[r2SCAN] orthorhombic Hf3N4 (No. 62): crystal density = 12.19 g/cm^3, energy relative to the most stable decomposition products = 78 meV per atom, cohesive energy Ec = 7.26 eV atom⁻¹ [experiment: Hf3N4 (cubic (c-Hf3N4), I-43d): density 13.06 g/cm³]
[r²SCAN+U] orthorhombic NiBaO2 (No. 63): ΔHf = -1.97 eV atom⁻¹
[r2SCAN] orthorhombic Pa2CuO6 (No. 64), metal: Li, role: cathode: mean discharge potential against lithium with a lower cut-off of 1.5 V = 2.70 V, gravimetric Li capacity (1.5 V lower cut-off) = 86 mAh/g, volumetric change when discharged against lithium to a 1.5 V cut-off = 17 %
[r2SCAN] CsNaTiO3 (Cmcm): total (electronic + ionic) dielectric constant = 10.7
[r²SCAN+rVV10] Sr2As (R-3m): volume = 44.3 Å^3/atom
[PBE] rhombohedral Ca2PI (No. 166): crystal density = 3.29 g/cm^3, energy relative to the most stable decomposition products = -57 meV per atom, cohesive energy Ec = 3.58 eV atom⁻¹
[vdW-DF-cx] monoclinic TiAs2S5 (No. 5): ΔHf = -0.58 eV atom⁻¹
[r²SCAN+U] orthorhombic UNa2F6 (No. 70) (remark: the magnetic order is undecided): largest local moment = 1.66 Bohr magnetons, magnetisation μ0M = 0.15 T, ferromagnetic stabilization energy relative to the lowest competing magnetic order = 0.0 meV per magnetic atom
[r2SCAN] LaCu (Pm-3m), (110) surface: WF = 2.73 eV
[r2SCAN] cubic Na6O5S2 (No. 216): ΔHf = -1.60 eV atom⁻¹
[PBE] zinc-blende BP (F-43m), -1.2% uniaxial strain along [111]: volume = 11.7 Å^3/atom [experiment: unstrained BP (F-43m): volume 11.68 Å³/atom (diffraction)]
[HSE06] trigonal PtBa3I4 (No. 164): theoretical bandgap energy = 2.77 eV
[r²SCAN] silicon containing 10^19.15 gallium atoms per cm³, grown in a 10^−3.5 bar hydrogen atmosphere at 700 °C and then heat-treated at 400 °C: log₁₀ of the free-hole density nh in cm⁻³ = 19.15, base-10 logarithm of the equilibrium solubility in cm⁻³ = 19.67, supersaturation of the dopant = -0.185 eV
[PBE] orthorhombic RbLaC2O6 (No. 26): ΔHf = -2.15 eV atom⁻¹
[AM05] LiN3 (R-3m): CBM effective mass = 1.79 m_0
[r2SCAN] Cu2Sb-type AlMnGe (No. 129): largest local moment = 2.56 Bohr magnetons, magnetisation μ0M = 0.62 T, Fermi-level spin polarization magnitude = 45 %, ferromagnetic stabilization energy relative to the lowest competing magnetic order = 24 meV per magnetic atom [experiment: ordered moment 1.4 μB (powder, for Mn, neutron diffraction), saturation magnetisation 0.36 T]
[r2SCAN] WC-type ZrSe: ΔHf = -1.55 eV atom⁻¹
[r²SCAN+rVV10] monoclinic PbAgI3 (No. 12): compression modulus = 18 GPa
[r2SCAN] cubic CrInCs2I6 (No. 225): crystal density = 4.63 g/cm^3, energy relative to the most stable decomposition products = 23 meV per atom, cohesive energy Ec = 2.58 eV atom⁻¹
[r2SCAN] cubic YB6 (No. 221): compression modulus = 180 GPa [experiment: bulk modulus 165.9 GPa (cubic CaB6-type, 300 K, synchrotron X-ray diffraction in diamond anvil cell)]
[r²SCAN+rVV10, at 0 K, by one route] rhombohedral AlO2H (No. 160): spontaneous polarization = 39.4 μC/cm²
[PBE] rock-salt KBr (Fm-3m): maximum zone-centre phonon frequency ω_max of the modelled cell = 111.1 cm⁻¹, Poisson's ratio νH in the Hill approximation = 0.267, longitudinal sound speed in the polycrystalline material = 2.999 km s⁻¹, polycrystalline transverse sound velocity = 1.691 km s⁻¹, Debye temperature from elastic constants = 166.9 K [experiment: Poisson's ratio 0.283 (rock salt, 298 K, Hill average of single-crystal constants, ultrasonic pulse), longitudinal speed of sound 3.032 km/s (NaCl structure, polycrystal, derived from elastic constants and density, VRH average), transverse speed of sound 1.7 km/s (at 298 K), Debye temperature 177 K (rock salt)]
[PBEsol] Mg3AsP (P3m1), 1 + 1 superlattice: crystal density = 2.954 g/cm^3, average nearest-neighbor distance = 2.622 Å, cell length a = 4.199 Å, c-axis lattice parameter = 6.583 Å, mean separation ⟨d⟩ between arsenic and its 7 closest neighbors = 2.732 Å, mean separation ⟨d⟩ between phosphorus and its 7 closest neighbors = 2.693 Å
[GLLB-SC] trigonal Mg2CaAs2 (No. 164), lattice fixed to that of CaMg2Sb2: CBM effective mass = 0.13 m_0